Computed values

At the r²SCAN+U level, CoO₆Sr₂Te (P1̄) (remark: without LO-TO splitting) shows an ω_max(Γ) of 730 cm^-1. In experiments on CoO6Sr2Te (P21/c), the highest zone-centre phonon is 753 cm⁻¹ (powder, 295 K, unpolarised Raman scattering). According to r²SCAN+U, cubic Mn-I boracite (B₇IMn₃O₁₃) (remark: without LO-TO splitting) has an ω_max(Γ) of 1221 cm^-1. At the HSEsol level, Hf₂PdSi₂ (hafnium palladium silicide) (Immm) (1.5 GPa) (remark: without LO-TO splitting) shows an ω_max(Γ) of 475 cm^-1. According to r²SCAN, ordered Mg₀.₅Zn₀.₅S (P4̄m2) (remark: without LO-TO splitting) has an ω_max(Γ) of 351 cm^-1.